r2SCAN+rVV10 shifted to the HSE06 gap run on GaSb [R-3m] finished: refractive index at long wavelengths = 3.94, electronic permittivity = 15.6, refractive index at 589 nm = 4.71, birefringence at long wavelengths = 0.428, birefringence at 589 nm = 0.422, onset of direct absorption at 1 per μm = 0.88 eV; vs experiment: GaSb (F-43m): refractive index = 3.84 (at 10000 nm), electronic permittivity = 14.44
DFT (r2SCAN) run on Zn2Au4Ni [I4/mmm] finished: colour CIELAB (L*) = 87, colour CIELAB (a*) = 0.00, colour CIELAB (b*) = 6, colour CIELAB (C*) = 6